Computed values

r2SCAN+rVV10 gives Ga1 In1 Te3 [P2₁/m] a volume per atom of 34 Å3/atom.
r2SCAN+rVV10 gives As1 B2 N1 [P-4m2] (uniaxial strain ∥ [001]: +1.6%) a volume per atom of 10 Å3/atom.
r²SCAN predicts that Au3 Fe2 Pd3 [Pmmm] has a volume per atom of 15 Å3/atom.
LDA predicts that Al2 Cu1 Rh2 [P3m1] has a volume per atom of 14 Å3/atom.
r2SCAN+rVV10 predicts that Hg1 Sb2 [P-3m1] has a volume per atom of 29 Å3/atom.
HSE gives Co3 Si1 [Pm-3m] a volume per atom of 12 Å3/atom.
r2SCAN+rVV10 gives C7H11N3O2S [P-1] a volume per atom of 9 Å3/atom. Experiment gives it a volume of 9.69 Å³/atom (273 K, diffraction).
r²SCAN gives Al4 Au3 Ge1 La2 [P-4m2] (uniaxial strain ∥ [100]: -3%) a volume per atom of 20 Å3/atom.
r²SCAN predicts that Ge1 Ir1 Ti1 [P-6m2] has a volume per atom of 15 Å3/atom.
r²SCAN gives Cd3 S4 Zn1 [I-42m] a volume per atom of 24 Å3/atom.
HSE06+D3 predicts that CdZnSn2As4 [I-4] has a volume per atom of 26 Å3/atom.
r²SCAN predicts that Ru2 Si1 W1 [P4/mmm] has a volume per atom of 13 Å3/atom.
GGA-PBEsol gives Bi1 Cu1 Sn1 Te3 [P2₁/m] a volume per atom of 29 Å3/atom.
r²SCAN predicts that Sr2Au3Zn4In [P-4m2] has a volume per atom of 22 Å3/atom.
HSE gives Al2 B1 [P-3m1] a volume per atom of 13 Å3/atom.
r²SCAN gives Fe4 Pd5 Pt1 [P4/mmm] a volume per atom of 14 Å3/atom.
r2SCAN+rVV10 predicts that Ag1 La1 Se2 Sr1 Te1 [Cmcm] has a volume per atom of 30 Å3/atom.
r²SCAN predicts that Ag2 La7 Pd2 [Imm2] has a volume per atom of 31 Å3/atom.
r²SCAN predicts that Sc5Co2Sn [I4/mcm] has a volume per atom of 20 Å3/atom.
vdW-DF2 predicts that monazite-type strontium selenate has a volume per atom of 16 Å3/atom. Experimentally, it has a volume of 14.52 Å³/atom (diffraction).
GGA-PBEsol predicts that Ga1 Mg1 Ti1 Zn1 [Pmmm] has a volume per atom of 16 Å3/atom.
r²SCAN gives Cd3 Pb3 Th2 [Pmmm] a volume per atom of 27 Å3/atom.
SevenNet-l3i5 (machine-learned potential) gives Rh3 Sn1 [I4/mmm] (biaxially strained by -3% in the (100) plane) a volume per atom of 15 Å3/atom.
r²SCAN gives Ca1 Cu4 Mg2 Sr1 [P4/mmm] (uniaxial strain ∥ [100]: +1%) a volume per atom of 20 Å3/atom.